- marcasite-type ruthenium diarsenide (Pnnm): PBEsol lowest optical phonon at the zone centre (negative if imaginary) 128.6 cm⁻¹, mean lattice thermal conductivity at 300 K 35.60 W/(m K), mean lattice thermal conductivity at 300 K with a single isotope of each element 37.98 W/(m K); vs measured: thermal conductivity = 16 W/(m K) (polycrystal, 295 K, laser flash)
- double perovskite barium zinc tungstate: PBEsol lowest optical phonon at the zone centre (negative if imaginary) 102.0 cm⁻¹, mean lattice thermal conductivity at 300 K 3.961 W/(m K), mean lattice thermal conductivity at 300 K with a single isotope of each element 3.982 W/(m K)
- D022 titanium trialuminide, -0.8% [001] uniaxial strain: r2SCAN lowest optical phonon at the zone centre (negative if imaginary) 209.6 cm⁻¹
- TiRhAl<sub>2</sub> (P4/mmm): r2SCAN lowest optical phonon at the zone centre (negative if imaginary) 151.1 cm⁻¹
- omega-phase titanium, -0.5% (0001) biaxial strain: GFN1-xTB (tight binding) lowest optical phonon at the zone centre (negative if imaginary) -52.70 cm⁻¹
- ScGaAlN3 (I4mm): PBEsol lowest optical phonon at the zone centre (negative if imaginary) 136.7 cm⁻¹
- α′-Ag<sub>3</sub>In (Pm-3m): PBEsol lowest optical phonon at the zone centre (negative if imaginary) 97.31 cm⁻¹, electron-phonon coupling constant λ 0.300, electrons' mean free path at 300 K 18.58 nm
- PbGaSiH (P3m1): PBE lowest optical phonon at the zone centre (negative if imaginary) -28.85 cm⁻¹
- IrPtAl<sub>2</sub> (P4/mmm): PET-OMat-S (machine-learned potential) lowest optical phonon at the zone centre (negative if imaginary) 59.18 cm⁻¹
- Ru<sub>2</sub>GeSi (P4/mmm): PBE lowest optical phonon at the zone centre (negative if imaginary) 107.6 cm⁻¹
- CsBiF<sub>4</sub> (R-3m): LDA lowest optical phonon at the zone centre (negative if imaginary) 45.55 cm⁻¹
- Ga<sub>2</sub>AlP<sub>2</sub>As (I-4m2): PET-OMat-S (machine-learned potential) lowest optical phonon at the zone centre (negative if imaginary) 81.76 cm⁻¹, mean lattice thermal conductivity at 300 K 25.20 W/(m K), lattice thermal conductivity across the c axis at 300 K 28.16 W/(m K), mean lattice thermal conductivity at 300 K with a single isotope of each element 25.58 W/(m K)
- K<sub>3</sub>ZnCl<sub>5</sub> (I4/mcm): PET-OMat-S (machine-learned potential) lowest optical phonon at the zone centre (negative if imaginary) 10.16 cm⁻¹
- C14 CaMg<sub>2</sub>: PBEsol lowest optical phonon at the zone centre (negative if imaginary) 92.61 cm⁻¹
- Ti<sub>2</sub>IrAl (P4/mmm): r2SCAN lowest optical phonon at the zone centre (negative if imaginary) 122.0 cm⁻¹
- alpha-Sn (Fd-3m), -2% uniaxial strain along [111]: r2SCAN lowest optical phonon at the zone centre (negative if imaginary) 191.1 cm⁻¹
- NaAu2 (Fd-3m): r2SCAN lowest optical phonon at the zone centre (negative if imaginary) 57.09 cm⁻¹, electron-phonon coupling constant λ 0.314, electrons' mean free path at 300 K 15.08 nm
- rock salt strontium monoselenide, +3% (001) biaxial strain: PBEsol lowest optical phonon at the zone centre (negative if imaginary) 107.5 cm⁻¹, mean lattice thermal conductivity at 300 K 9.093 W/(m K), lattice thermal conductivity across the c axis at 300 K 7.381 W/(m K), lattice thermal conductivity along the c axis at 300 K 12.52 W/(m K), mean lattice thermal conductivity at 300 K with a single isotope of each element 9.471 W/(m K)
- Zr<sub>2</sub>MoN (P6<sub>3</sub>/mmc): PBEsol lowest optical phonon at the zone centre (negative if imaginary) -38.20 cm⁻¹
- PtRhCu<sub>6</sub> (P-6m2): MACE-MPA-0 (machine-learned potential) lowest optical phonon at the zone centre (negative if imaginary) 71.51 cm⁻¹
- rhombohedral yttrium oxide fluoride: SevenNet-0 (machine-learned potential) lowest optical phonon at the zone centre (negative if imaginary) 127.0 cm⁻¹
- TiSiC2 (P-4m2): LDA lowest optical phonon at the zone centre (negative if imaginary) 265.9 cm⁻¹
- TiMo<sub>3</sub> (P2/m): PBEsol lowest optical phonon at the zone centre (negative if imaginary) 185.7 cm⁻¹, electron-phonon coupling constant λ 0.443, electrons' mean free path at 300 K 8.271 nm
- α-sodium cobalt oxide, under an applied pressure of 10 GPa: PBEsol lowest optical phonon at the zone centre (negative if imaginary) 233.4 cm⁻¹, mean lattice thermal conductivity at 300 K 50.66 W/(m K), lattice thermal conductivity across the c axis at 300 K 65.43 W/(m K), mean lattice thermal conductivity at 300 K with a single isotope of each element 50.70 W/(m K); vs measured: NaCoO2 (R-3m) at ambient pressure: thermal conductivity = 37 W/(m K) (in the basal plane, 300 K)
- Hg<sub>2</sub>SSe (P-4m2), +1% uniaxial deformation along [001], cell otherwise fixed: Stillinger-Weber (force field) lowest optical phonon at the zone centre (negative if imaginary) 69.78 cm⁻¹
- Ti<sub>3</sub>Ta<sub>3</sub>Al<sub>2</sub> (R32): PBEsol lowest optical phonon at the zone centre (negative if imaginary) 74.88 cm⁻¹
- LiAsH<sub>6</sub> (R-3): PBEsol lowest optical phonon at the zone centre (negative if imaginary) 233.1 cm⁻¹
- fluorite-type AuGa<sub>2</sub>, under an applied pressure of 2.5 GPa: PBE+D3 lowest optical phonon at the zone centre (negative if imaginary) 154.3 cm⁻¹
- FeOCl-type titanium nitride bromide, (001) plane strained biaxially by +1.5%, remaining dimensions unchanged: PET-OMAD-S+D3(BJ) (machine-learned potential) lowest optical phonon at the zone centre (negative if imaginary) 74.99 cm⁻¹
- A-lanthanum(III) oxide, +0.5% [11-20] uniaxial strain: PBEsol lowest optical phonon at the zone centre (negative if imaginary) 103.8 cm⁻¹, mean lattice thermal conductivity at 300 K 3.758 W/(m K), lattice thermal conductivity across the c axis at 300 K 3.795 W/(m K), lattice thermal conductivity along the c axis at 300 K 3.683 W/(m K), mean lattice thermal conductivity at 300 K with a single isotope of each element 3.759 W/(m K)
- hexagonal tungsten monocarbide (P-6m2), under an applied pressure of 2.5 GPa: PBEsol lowest optical phonon at the zone centre (negative if imaginary) 599.4 cm⁻¹, resistivity from phonons at 300 K (in the basal plane) 10.74 μΩ cm, resistivity from phonons at 300 K (along c) 10.89 μΩ cm, electron-phonon coupling constant λ 0.154, electrons' mean free path at 300 K 25.66 nm; vs measured: WC (P-6m2) at ambient pressure: resistivity = 19.2 μΩ cm (printed as conductivity); WC (hexagonal, P-6m2) at ambient pressure: resistivity = 20 μΩ cm (293 K)
- TaNbMoP<sub>3</sub> (P3m1): PBEsol lowest optical phonon at the zone centre (negative if imaginary) 145.2 cm⁻¹, resistivity from phonons at 300 K (in the basal plane) 23.76 μΩ cm, resistivity from phonons at 300 K (along c) 25.85 μΩ cm, electron-phonon coupling constant λ 0.268, electrons' mean free path at 300 K 8.772 nm